The first ionization potential of Cd is 8.99 eV. The element Y has a first ionization potential of 6.22 eV.